With r²SCAN, we obtain for Sr4Rh2Zn3 [C2/m] an average volume per atom of 26.9 A^3/atom.
With HSE, we obtain for Rb4Ge(P2S6)2 [C2/c] an average volume per atom of 30.2 A^3/atom. In experiments on it, the volume is 27.35 Å³/atom (293 K, diffraction).
Calculations on PdGa [Pm-3m] with MS2 yield an average volume per atom of 14.5 A^3/atom. As measured, PdGa (P213) has a volume of 14.68 Å³/atom (295 K, diffraction).
Calculations on UPd2Al3 [P6/mmm] with r²SCAN yield an average volume per atom of 17.7 A^3/atom.
With r²SCAN, we obtain for Ba3SiTe4Br2 [Cmc2_1] an average volume per atom of 40.9 A^3/atom.
With r²SCAN+SOC, we obtain for ScLaRu2Sn2 [P4mm] an average volume per atom of 23.4 A^3/atom.
With HSE03, we obtain for Rh2In3 [P-3m1] (at 4 GPa) an average volume per atom of 18.6 A^3/atom.
With PET-OMat-S (machine-learned potential), we obtain for ScAgCuIn [F-43m] (+2% biaxial strain in the (001) plane) an average volume per atom of 18.3 A^3/atom.
Calculations on LiFe5As4 [C2/m] with r²SCAN yield an average volume per atom of 14.8 A^3/atom.
With DFT-LDA, we obtain for RbKTl2Cl4 [P2/m] an average volume per atom of 30.1 A^3/atom.
With r²SCAN+rVV10, we obtain for Cs2LiScAs2 [Ibam] an average volume per atom of 30.8 A^3/atom.
With r²SCAN, we obtain for Mg4Rh2PdAg [R-3m] an average volume per atom of 15.5 A^3/atom.
With SevenNet-0 (machine-learned potential), we obtain for TiTa2C3 [Immm] an average volume per atom of 10.9 A^3/atom.
With HSE, we obtain for CuIn3Sb2Te2 [P-4m2] an average volume per atom of 32.9 A^3/atom.
With r²SCAN, we obtain for K2Fe2CrSe4 [C2/m] an average volume per atom of 23.5 A^3/atom.
Calculations on BaCr2O7 [C2/c] with r²SCAN+U yield an average volume per atom of 16.0 A^3/atom. Measurements on BaCr2O7 (C2/c) find a volume of 16.02 Å³/atom (diffraction).
With r²SCAN, we obtain for K2LiMnH6 [P-3m1] an average volume per atom of 13.4 A^3/atom.
With vdW-DF3-opt2, we obtain for K2Cd(CN)4 [Fd-3m] an average volume per atom of 23.7 A^3/atom. As measured, it has a volume of 24.06 Å³/atom (diffraction).
Calculations on PbFe4As10O22 [P-1] (+1% biaxial strain in the (001) plane) with r²SCAN+rVV10 (remark: not the ground state) yield an average volume per atom of 14.8 A^3/atom. In the lab, unstrained PbFe4As10O22 (P-1) shows a volume of 15.02 Å³/atom (diffraction).
Calculations on ScTi2In4 [I4/mmm] with r²SCAN yield an average volume per atom of 21.2 A^3/atom.
Calculations on Sr2CoNbO6 [Fm-3m] with r²SCAN+U yield an average volume per atom of 11.7 A^3/atom.
With r²SCAN+rVV10, we obtain for Ba2CuSb2 [C2/m] an average volume per atom of 32.9 A^3/atom.
Calculations on SrCu2Sn2 [C2/m] with GGA-PBEsol yield an average volume per atom of 21.7 A^3/atom.
Calculations on Ti3Ru2Cu [P4/mmm] (+2.4% uniaxial strain along [001]) with r²SCAN yield an average volume per atom of 14.6 A^3/atom.
Calculations on GeAsP [P1] with r²SCAN+rVV10 yield an average volume per atom of 22.4 A^3/atom.
With r²SCAN+D3(BJ), we obtain for C12H12N2S2 [P-1] an average volume per atom of 10.2 A^3/atom.
With PET-OMat-S (machine-learned potential), we obtain for Ag2CdSiSeTe3 [Cm] an average volume per atom of 30.8 A^3/atom.
Calculations on HgAsO2 [P2_1/c] with r²SCAN+rVV10 yield an average volume per atom of 18.5 A^3/atom.
With r²SCAN, we obtain for Ca6Sn2O [Fm-3m] an average volume per atom of 26.4 A^3/atom.
With PET-OMAD-S (machine-learned potential), we obtain for PtPdSi2 [P2_1/m] (+2.4% biaxial strain in the (010) plane) an average volume per atom of 14.9 A^3/atom.
With PET-OMat-S (machine-learned potential), we obtain for Na6In2As3P [Cm] an average volume per atom of 26.9 A^3/atom.
Calculations on NaLiAu2Pb2Te4 [P2] (-2% uniaxial strain along [100]) with HSE yield an average volume per atom of 31.1 A^3/atom.